formula	space group	system	experiment	functional	remark	result
Be2Cu3O5	P4_2/mmc	-	-	r²SCAN+U	-	maximum altermagnetic spin splitting 1.15 eV; mean altermagnetic band splitting 0.429 eV; E(lowest non-altermagnetic order) − E(lowest altermagnetic order) 0.1 meV per magnetic atom
CaS2Sr	R-3m	-	-	r²SCAN+rVV10	-	effective mass of holes in the a–b plane 0.91 m₀; hole effective mass along the c axis 0.92 m₀
vertical ZrSSe/Mo0.25W0.75Te2 heterostructure of monolayers	-	-	-	r²SCAN+rVV10 with HSE06 band edges	unreliable, as it has next to no gap; this method failed a lab check: barrier for holes	valence band step from the top layer to the bottom layer 1.34 eV
antiperovskite Mn3NRh	Pm-3m	-	-	PBEsol	-	current-weighted electron mean free path at 300 K 3.6 nm; abs((j_↑ − j_↓)/(j_↑ + j_↓)) 0.0 %
PdPt9Zr2	P4/mmm	-	-	r²SCAN	-	mean atoms-in-molecules (AIM) basin volume for Zr 11.3 Å³; mean atoms-in-molecules (AIM) basin volume for Pd 14.2 Å³; mean atoms-in-molecules (AIM) basin volume for Pt 17.1 Å³
CuNb13O33	C2/m	Cu vacancy, in the growth that favours it most	-	r²SCAN with HSE06 band edges	further charges may be stable; By its imaginary polar vibration the perfect crystal would distort at 0 K, and these numbers are for the undistorted form	E_f(q = -1, E_F = E_VBM) 1.26 eV
Pd2As	Amm2	-	-	r²SCAN	-	plasma frequency 5.19 eV; rms electron group velocity at E_F 5.63 ×10⁵ m/s; ρλ 11.6 ×10⁻¹⁶ Ω m²; minimum plasma energy ħω_p 4.35 eV; largest principal plasma frequency 5.95 eV; ρλ product along the best axis 8.67 ×10⁻¹⁶ Ω m²
Ir3PtGa4	P4/mmm	(110) surface, 6.2 Å film	-	HISS	doubtful: it includes the strain energy of another functional's geometry	surface formation energy 1.94 J/m2
Ba3N8O6P6	P-3	-	volume 13.03 Å³/atom (297 K, diffraction)	r²SCAN	-	V/N 13.1 Å³ per atom
LiNpF6	Fm-3m	-	-	HSE06	-	computed VBM–CBM gap 3.44 eV
Hg2P4SiSn	I-4	on the lattice of Hg2GeSiP4	-	PET-OMAD-S+D3(BJ) (machine-learned potential)	-	modulus of rigidity (Hill average) 28.98 GPa; isotropic Young's modulus in the Voigt–Reuss–Hill (VRH) scheme 79.79 GPa; stiffness matrix element C11 137.8 GPa; stiffness matrix element C12 95.34 GPa; stiffness matrix element C13 96.40 GPa; stiffness matrix element C33 122.1 GPa
HLi4N	I4_1/a	conduction electrons	-	r²SCAN + spin-orbit coupling	-	peak τ-scaled power factor σS²/τ at 300 K under the constraint abs(S) ≥ 100 μV K⁻¹ 2.9 ×10¹⁰ W/(m K² s)